Computed values

| crystal | space group | functional | remark | result | experimental value |
|---|---|---|---|---|---|
| Rb3CaNp2S6 | C2/m | r2SCAN+rVV10 | - | energy above hull 0.0 meV/atom; cohesive energy 4.69 eV/atom; density 4.76 g/cm³; formation energy with spin-orbit coupling -1.919 eV/atom | - |
| Ca4PSe2Br | P2/m | r2SCAN+rVV10 | - | energy above hull 34 meV/atom; cohesive energy 4.45 eV/atom; density 3.44 g/cm³ | - |
| Na5PaO5 | C2/m | r²SCAN | - | energy above hull 0.0 meV/atom; cohesive energy 4.77 eV/atom; density 4.43 g/cm³; formation energy with spin-orbit coupling -2.416 eV/atom | - |
| Y2Mo3O12 | C2/c | r²SCAN | - | energy above hull 0.0 meV/atom; cohesive energy 6.21 eV/atom; density 4.80 g/cm³ | Y2Mo3O12 (tetragonal, P-421m): density = 4.79 g/cm³ |
| Cu2Fe2Br7 | C2/c | r2SCAN+U+rVV10 | - | energy above hull 104 meV/atom; density 4.14 g/cm³ | - |
| DyErAg2Te4 | Cmm2 | r2SCAN+rVV10 | 4f levels left out | energy above hull 0.0 meV/atom; density 7.61 g/cm³; formation energy with spin-orbit coupling -1.055 eV/atom | - |
| RbKSbF5 | Cmcm | r2SCAN+rVV10 | - | energy above hull 0.0 meV/atom; cohesive energy 4.00 eV/atom; density 4.17 g/cm³; formation energy with spin-orbit coupling -2.868 eV/atom | - |
| TlAgCdCl6 | P-31c | r2SCAN+rVV10 | - | energy above hull 2 meV/atom; cohesive energy 2.68 eV/atom; density 4.72 g/cm³; formation energy with spin-orbit coupling -1.032 eV/atom | - |
| Y3TeBr7 | Cm | r2SCAN+rVV10 | - | energy above hull 31 meV/atom; cohesive energy 4.39 eV/atom; density 4.16 g/cm³; formation energy with spin-orbit coupling -2.028 eV/atom | - |
| Li3Fe2TiO6 | P-1 | r2SCAN+U | - | energy above hull 46 meV/atom; density 4.17 g/cm³ | - |
| CaCd2O3 | P-3m1 | r²SCAN | - | energy above hull 5 meV/atom; cohesive energy 4.04 eV/atom; density 6.55 g/cm³ | - |
| AgNpO2(SeO3) | P-1 | r²SCAN | One compound that might be among its lowest competing phases, Np3O4(SeO3)3 (from the Materials Project, space group Pbca, with 152 atoms in its primitive cell), went uncalculated, so the energy above the hull may be too low | energy above hull 0.0 meV/atom | - |